AgF<sub>7</sub>Y<sub>2</sub> [#166] was studied in r²SCAN, where its bulk modulus B equals 78 GPa.
PbSnTi<sub>6</sub> [#210] (periodic 2/2 multilayer) was studied in GGA-PBEsol, where its formation energy equals -0.3 eV per atom.
Within r²SCAN, Dy<sub>2</sub>Na<sub>3</sub>O<sub>6</sub>Tb [#12] is found to have an n-type DOS effective mass of 0.44 m₀, an electron effective density of states (Nc) at 300 K of 7.2e+18 cm⁻³, a splitting between the lowest and second-lowest conduction bands of 1.39 eV, a hole mass of 3.0 m₀, a hole DOS mass m<sub>dh</sub> of 9.0 m₀ and a N<sub>v</sub> at 300 K of 6.7e+20 cm⁻³.
Al<sub>3</sub>CoNi<sub>2</sub>Zr<sub>3</sub> [#189] was studied in GGA-PBEsol, where its lowest zone-centre optic mode frequency (negative when imaginary) equals 136.8 cm^-1.
Ba<sub>2</sub>NbO<sub>6</sub>W [#225] was studied in r2SCAN+U, where its nearest-neighbour Nb–O distance equals 2.00 Å, its nearest-neighbour W–O distance equals 2.11 Å and its nearest-neighbour Ba–O distance equals 2.91 Å.
y-O<sub>7</sub>Si<sub>2</sub>Y<sub>2</sub> was studied in r²SCAN, where its volume per atom equals 13 Å3/atom. Experiment gives it a volume of 12.79 Å³/atom (diffraction).
Cs2Ag2PuTe4 [C2/m] was studied in r2SCAN+rVV10, where its energy separation to the next valence band of the same spin equals 0.09 eV.
B<sub>4</sub>NbTaW<sub>2</sub> [#25] was studied in r²SCAN, where its average interband contribution to Im(ε) in the 800–2500 nm range equals 33.
amorphous Al70Si30 oxynitride with 25% N was studied in r2SCAN+rVV10 (remark: a learned potential made the glass), where its vibrational specific heat (harmonic, T = 100 K) equals 0.211 J/(g K), its vibrational specific heat (harmonic, T = 150 K) equals 0.378 J/(g K), its vibrational specific heat (harmonic, T = 200 K) equals 0.529 J/(g K), its vibrational specific heat (harmonic, T = 250 K) equals 0.655 J/(g K), its vibrational specific heat (harmonic, T = 300 K) equals 0.757 J/(g K) and its vibrational specific heat (harmonic, T = 400 K) equals 0.904 J/(g K).
Within r²SCAN, a BeTi/a-HfSiO<sub>4</sub> gate stack (remark: a learned potential made the glass) is found to have a Φ<sub>m</sub> of the separated electrode of 3.48 eV and a work of separation with slabs frozen at the interface geometry of 3.00 J/m^2.
Within HSE, Ca<sub>2</sub>N<sub>3</sub>Np [#12] is found to have a computed direct band gap of 1.90 eV.
Ga<sub>2</sub>Pt<sub>8</sub>Ta [#12] was studied in r²SCAN, where its mean Bader charge on tantalum atoms equals 1.88 e, its mean Bader charge on platinum atoms equals -0.47 e and its mean Bader charge on gallium atoms equals 0.93 e.